First-principles data

Within HSE06 hybrid DFT, the barium palladium silicide BaPdSi in P2_13 is found to have a theoretical electronic band gap of 0.00 eV.

Within r2SCAN+rVV10, YLaAsSe in R3m is found to have a ΔEf of -2.05 eV atom⁻¹.

Within r2SCAN meta-GGA, the yttrium ruthenium rhodium carbide YRu2RhC in P4/mmm is found to have a mean imaginary dielectric constant ε₂ due to interband transitions at wavelengths of 800 to 2500 nm of 22.

the barium silver molybdenum oxide Ba2AgMoO6 in C2/m was studied in HSE06 hybrid DFT, where its theoretical electronic band gap equals 1.28 eV.

Within r2SCAN meta-GGA, the potassium niobium molybdenum oxide KNbMoO6 in P3 is found to have an electron effective mass m* of 5.70 m₀.

Within r2SCAN+rVV10, TiH2Te2 in C2/m is found to have a Te 5p orbital occupancy per atom of 4.4 and a band center ε_5p − EF of occupied Te states of -2.71 eV.

the potassium cadmium antimonide KCdSb in P4/nmm (absolute temperature 300 K) was studied in r2SCAN+rVV10, where its a-axis lattice thermal conductivity equals 2.1 W/(m K), its lattice thermal conductivity κl in the b direction equals 2.1 W/(m K) and its κL along c equals 1.1 W/(m K). Experiment gives it a thermal conductivity of 0.82 W/(m K) (polycrystal, 300 K, less the electrons' part).

the niobium aluminum carbide Nb2AlC in R-3m ((0001) plane strained biaxially by +1.5%) was studied in PET-MAD-S 1.6 (machine-learned potential), where its lowest zone-centre optic mode frequency (negative when imaginary) equals 171.7 cm-1.

the platinum silver boride Pt2AgB in Cmcm was studied in r2SCAN meta-GGA, where its average Bader volume of Pt equals 17.0 Å^3, its average Bader volume of Ag equals 15.6 Å^3 and its average Bader volume of B equals 5.9 Å^3.

Within r2SCAN+U, the barium chromium neptunium oxide Ba2CrNpO6 in Fm-3m is found to have a main component Vzz of the EFG tensor at Ba of 0.63 ×10²¹ V/m², a Ba quadrupolar asymmetry parameter ηQ of 0.00, a magnitude of the Ba quadrupole coupling constant of 3.57 MHz, a Ba NQR frequency ν_NQR (highest line) of 1.79 MHz, a main component Vzz of the EFG tensor at Cr of 0.127 ×10²¹ V/m² and a Cr quadrupolar asymmetry parameter ηQ of 0.00.

the silver zirconium fluoride Ag3ZrF7 in Cm was studied in r2SCAN shifted to the HSE06 gap, where its lowest photon energy with direct absorption coefficient α_dir ≥ 1 μm⁻¹ equals 3.92 eV, its theoretical absorption onset relative to the band gap equals 0.36 eV, its lowest photon energy with direct absorption coefficient α_dir ≥ 10 μm⁻¹ equals 4.72 eV, its direct contribution to the absorption coefficient at 589 nm equals 0.00 per μm and its theoretical maximum power conversion efficiency of a 0.5 μm thick solar cell from direct absorption equals 0.3 %.

Within r2SCAN meta-GGA, the Ca-Cu-Ga compound CaCu5Ga2 in Immm is found to have an absorptive part of the interband relative permittivity at 0.5 eV of 93, an absorptive part of the interband relative permittivity at 0.75 eV of 56, an absorptive part of the interband relative permittivity at 1 eV of 39, an absorptive part of the interband relative permittivity at 1.25 eV of 30, an absorptive part of the interband relative permittivity at 1.5 eV of 21 and an absorptive part of the interband relative permittivity at 2 eV of 7.0.

Within DD-RSH-CAM+SOC, the barium copper cadmium sulfide Ba2Cu2Cd2S5 in C2/m (+1% uniaxial deformation along [001]) is found to have a theoretical minimum direct band gap of 2.728 eV. In experiments on unstrained Ba2Cu2Cd2S5 (C2/m), the band gap is 2.21 eV (UV-vis diffuse reflectance).

Within r2SCAN+rVV10, the gold bismuth antimonide AuBi2Sb2 in C2/m (remark: metallic, and in good metals electrons carry most of the heat) is found to have a B/G of 2.65, a compressional wave velocity of 2.94 km s⁻¹, a shear sound velocity of 1.47 km s⁻¹, an average elastic wave velocity vm of 1.65 km s⁻¹, a Debye temperature of 162 K and a minimal lattice thermal conductivity (k_min) of 0.36 W/(m K).

Within r2SCAN meta-GGA, the Pd-In compound Pd3In7 in Im-3m is found to have a plasma energy ħω_p of 4.9 eV, an rms Fermi velocity √⟨v_F²⟩ of 0.99 ×10⁶ m/s, an electron–phonon coupling-weighted log-average phonon energy ħω_log of 9.7 meV, a root-mean-square phonon energy ħω_2 weighted by electron–phonon coupling of 12 meV, a λ⟨ω²⟩ of 35 meV² and a phonon energy at which the cumulative electron-phonon coupling λ(ω) reaches half its total of 9.4 meV.

Zr2PON in P-3m1 was studied in r2SCAN+rVV10, where its theoretical electronic band gap equals 0.42 eV.